DFT results

When CaRaSb (I4/mmm, No. 139) is calculated with GGA-PBEsol, the energy of formation is -0.9 eV/atom.
We ran r²SCAN on H7Mg2Mn (P-42m, No. 111) and found that its density is 2.50 g/cm³, its energy above competing phases is 26 meV/atom and its cohesive energy is 2.49 eV/atom.
We ran PET-OMAD-S (machine-learned potential) on α-MoB2 (P6/mmm) (at 10 GPa) and found that its elastic constant C44 is 186.4 GPa, its Poisson's ratio (Hill average) is 0.242, its longitudinal speed of sound in a polycrystal is 8.222 km/s, its transverse speed of sound in a polycrystal is 4.797 km/s and its elastic Debye temperature is 782.2 K. In experiments on MoB2 (phase not stated) at ambient pressure, the Debye temperature is 534 K (calorimetric, low-temperature heat capacity).
When NbTe2 (R-3m) is calculated with r2SCAN+rVV10, the largest atomic moment is 0.60 μB, the magnetisation is 0.12 T, the size of the spin polarisation at Fermi level is 38 % and the lead of parallel spins over the best other order is 0.0 meV per magnetic atom.
We ran LDA on Ba3O4Sr (Pm-3m, No. 221) and found that its calculated band gap is 1.8 eV.
We ran r2SCAN+rVV10 on CsO6ScSn2 (P-31m, No. 162) and found that its net moment is 0.0 μB/atom.
When Hf2N2S (P-3m1, No. 164) (pressurized to 6 GPa) is calculated with GGA-PBEsol, the calculated smallest direct gap is 1.891 eV.
We ran GGA-PBEsol on wurtzite AlN (pressurized to 15 GPa) (remark: without LO-TO splitting) and found that its top optical phonon is 770 cm-1. Experimentally, AlN (F-43m) has a highest zone-centre phonon of 646 cm⁻¹ (film, infrared spectroscopic ellipsometry).
When BeHfSi (P63/mmc) is calculated with GGA-PBEsol (remark: without LO-TO splitting), the top optical phonon is 692 cm-1.
When O12Tl3TmU3 (R-3m, No. 166) (temperature: 300, mass of: Tl, mass: 85.5) is calculated with Boltzmann equation in r2SCAN, with Tl's mass set to 85.5, the share of the lattice thermal conductivity that is tunnelling between modes at 300 K by the Boltzmann equation in r2SCAN, with one element's mass changed is 17 %, the share of the heat-carrying phonons' scattering that is by four-phonon collisions at 300 K by the Boltzmann equation in r2SCAN, with one element's mass changed is 13 % and the free path beyond which half of the heat is carried at 300 K by the Boltzmann equation in r2SCAN, with one element's mass changed is 9.8 nm.
We ran PET-OMAD-S (machine-learned potential) on Hf3TiC4 (Pm-3m) and found that its transverse speed of sound in a polycrystal is 3.765 km/s and its elastic Debye temperature is 545.9 K.
We ran r2SCAN+rVV10 on BaLiP (P63/mmc, No. 194) and found that its Fröhlich coupling α of the holes is 1.28, its binding of the holes' large polaron is 39.8 meV, its mean energy of the longitudinal polar phonons is 31 meV and its static permittivity behind the polarons is 23.4.
We ran r²SCAN on CoNiO6Sr2 (C2/m, No. 12) and found that its density is 5.64 g/cm³, its energy above competing phases is 54 meV/atom and its cohesive energy is 4.94 eV/atom.
When a neutral lithium vacancy defect in α-ILiO3 (30-atom cell, chemical potentials of the pure elements) is calculated with MS2 (remark: doubtful: it includes the strain energy of another functional's geometry), the defect formation energy is 5.2 eV.
We ran r²SCAN on NbSn4 (P4/mmm, No. 123) and found that its largest atomic moment is 0.44 μB, its magnetisation is 0.00 T, its size of the spin polarisation at Fermi level is 0.0 % and its lead of parallel spins over the best other order is -24 meV per magnetic atom.
When AlNaS2 (R-3m, No. 166) is calculated with HSE, the calculated band gap is 3.6 eV.